Within r2SCAN+U, La$_{4}$Mn$_{3}$TiO$_{12}$ (#2) is found to have an enthalpy of formation of -3.2 eV/atom.
Within optB88-vdW, InHf$_{2}$Zr$_{3}$N$_{4}$ (#12) (remark: doubtful: it includes the strain energy of another functional's geometry) is found to have an enthalpy of formation of -1.2 eV/atom.
ScHf3N5 (Cmcm) (no spin) was studied in r2SCAN meta-GGA, where its enthalpy of formation equals -1.9 eV/atom.
Within HSE06 hybrid DFT, Ti3Ta3C4N2 (P4mm) is found to have an enthalpy of formation of -1.1 eV/atom.
Pb2C (I-4m2) was studied in DFT (PBEsol), where its enthalpy of formation equals 1.1 eV/atom.
Within DFT-LDA, Ni$_{3}$ZnAl$_{2}$ (#123) (remark: doubtful: it includes the strain energy of another functional's geometry) is found to have an enthalpy of formation of -0.6 eV/atom.
AgBiP2S6 (P21) was studied in r2SCAN+rVV10, where its enthalpy of formation equals -0.3 eV/atom.
Na$_{3}$VB$_{6}$O$_{13}$ (#19) was studied in r2SCAN meta-GGA, where its enthalpy of formation equals -2.5 eV/atom.
Within r2SCAN meta-GGA, Y$_{4}$ZnAl (#123) is found to have an enthalpy of formation of -0.3 eV/atom.
MgCrSi$_{2}$O$_{6}$ (#15) was studied in r2SCAN+U, where its enthalpy of formation equals -2.9 eV/atom.
Sn2S3 (P-3m1) was studied in DFT-LDA, where its enthalpy of formation equals -0.5 eV/atom. Experimentally, Sn2S3 (Pnma) has a formation enthalpy of -254 kJ/mol (at 298 K, by Knudsen effusion).
ordered Hg$_{0.5}$Zn$_{0.5}$O (#122) was studied in r2SCAN meta-GGA, where its enthalpy of formation equals -0.9 eV/atom.